First-principles data

r²SCAN+D4 run on monoclinic ClFGe in P2_1/c finished: computed direct band gap = 4.21 eV
r²SCAN+U run on monoclinic Co3Li5O8 in C2/m finished: computed direct band gap = 1.16 eV
HSE06 hybrid DFT run on cubic BeF6Si in Fm-3m finished: computed direct band gap = 10.52 eV
r²SCANh run on Mg5CdS6 in R3 finished: computed direct band gap = 4.16 eV, ρ = 2.56 g/cm^3, energy above the convex hull of competing phases = 20 meV per atom
HSE06 hybrid DFT run on tetragonal MnRbSb in P4/nmm finished: computed direct band gap = 1.69 eV
r2SCAN meta-GGA run on rhombohedral CuGdO3 in R-3c finished: computed direct band gap = 0.89 eV
r²SCAN+U run on PbSb2O6-type MnO6Sb2 finished: computed direct band gap = 2.09 eV [experiment: MnO6Sb2 (P321): band gap = 1.78 eV (nanostructure, photoacoustic spectroscopy)]
HSE06 hybrid DFT run on tetragonal BaO4W in I4_1/amd finished: computed direct band gap = 6.12 eV